fluorite CaF2, at p = 5 GPa by DFT-PBEsol => volume 12.7 Å³ per atom [expt.: CaF2 (Fm-3m) at ambient pressure: volume = 13.59 Å³/atom (298 K, diffraction)]
sodium bismuth titanium oxide (NaBiTi2O6) (P4mm, no. 99) by DFT-PBE => shear modulus (Hill average) 21.65 GPa, Young's modulus (Hill average) 58.23 GPa, energy relative to the R3 structure -7.32 meV/atom, Poisson's ratio (Hill average) 0.345
sodium copper sulfide (Na2Cu5S5) (P-6m2, no. 187) by DFT (r2SCAN) => net moment 0.00 μB per atom
MgCo3B2 (P6/mmm) by DFT-PBE => energy of formation -0.29 eV per atom
In1 Mg1 Sb1 Te1 (P3m1, no. 156) by r²SCAN+rVV10 => density 5.18 g/cm³, cohesive energy 2.91 eV/atom
potassium lanthanum oxide (KLaO2) (R-3m, no. 166) by DFT-PBEsol => shear modulus (Hill average) 38.14 GPa, Young's modulus (Hill average) 97.16 GPa, elastic constant C11 166.8 GPa, elastic constant C12 59.36 GPa, elastic constant C13 32.63 GPa
PbEuCl4 (P4/mmm) by DFT (r2SCAN) => volume 28.2 Å³ per atom
cesium potassium gold fluoride (Cs2KAuF6) (P4/m, no. 83) by hybrid DFT (HSE06) => calculated band gap 2.55 eV